Simulation summary

With LDA, we obtain for cubic sodium sulfide a volume of 22 Å³ per atom. In the lab, it shows a volume of 23.39 Å³/atom (diffraction).
With GGA-PBEsol, we obtain for MgAl2O4 in Imma a volume of 9 Å³ per atom. In experiments on MgAl2O4 (Fd-3m), the volume is 9.87 Å³/atom (diffraction).
With GGA-PBE, we obtain for B2 MgY in Pm-3m a volume of 28 Å³ per atom. In the lab, MgY (Pm-3m) shows a volume of 27.37 Å³/atom (diffraction).
Calculations on CuFSSr in Cmcm, no. 63 with r²SCAN yield a volume of 20 Å³ per atom. As measured, CuFSSr (P4/nmm) has a volume of 16.94 Å³/atom (diffraction).
Calculations on AuIrMo6 in Pm-3, no. 200 (+3% biaxial strain in the (110) plane) with GGA-PBE yield a volume of 16 Å³ per atom.
With r²SCAN, we obtain for GaSiSr in I41md, no. 109 a volume of 24 Å³ per atom.
With r²SCAN, we obtain for N3NbO2Ti2 in Cmc21, no. 36 a volume of 12 Å³ per atom.
Calculations on rock salt titanium carbide in Fm-3m, no. 225 with GFN1-xTB (tight binding) yield a volume of 10 Å³ per atom. In the lab, TiC (Fm-3m) shows a volume of 10.13 Å³/atom (diffraction).
Calculations on Au5PmZn in P42/mmc, no. 131 with r²SCAN yield a volume of 19 Å³ per atom.
Calculations on F7SmZr in P21, no. 4 with GGA-PBE yield a volume of 17 Å³ per atom. Measurements on it find a volume of 15.87 Å³/atom (diffraction).
Calculations on rock salt barium selenide with GGA-PBEsol yield a volume of 35 Å³ per atom. Experiment gives it a volume of 35.94 Å³/atom (diffraction).
Calculations on Rb2AgBiCl6 in Fm-3m with HSE06+D3 yield a volume of 30 Å³ per atom.
With GGA-PBE, we obtain for BaCu2 in P6/mmm a volume of 25 Å³ per atom.
With r²SCAN, we obtain for Li2O3Zn2 in C2/m, no. 12 a volume of 12 Å³ per atom.
Calculations on zinc blende aluminum phosphide in F-43m, no. 216 with GFN1-xTB (tight binding) yield a volume of 22 Å³ per atom.
Calculations on HfSiSe in P4/nmm with r2SCAN+rVV10 yield a volume of 18 Å³ per atom. As measured, it has a volume of 18.27 Å³/atom (diffraction).
With GGA-PBE, we obtain for Be5Na2P4 in P-4m2, no. 115 a volume of 15 Å³ per atom.
With rSCAN, we obtain for zinc blende indium phosphide a volume of 26 Å³ per atom. As measured, it has a volume of 25.27 Å³/atom (diffraction).
Calculations on Na2O3Ti in C2/m, no. 12 with r²SCAN yield a volume of 11 Å³ per atom.
With HSE, we obtain for HfO3Sn in R-3, no. 148 a volume of 19 Å³ per atom.
Calculations on LiTbTe2 in I41/amd with r2SCAN+rVV10 yield a volume of 29 Å³ per atom.
With r2SCAN+U, we obtain for CoF3 in C2/m a volume of 17 Å³ per atom. When CoF3 (R-3c) is measured, the volume is 12.09 Å³/atom (diffraction).
Calculations on Nb3N4 in P63/m with r²SCAN yield a volume of 13 Å³ per atom.
Calculations on HfNi2Si2 in I4/mmm, no. 139 with PET-OMAD-S (machine-learned potential) yield a volume of 13 Å³ per atom.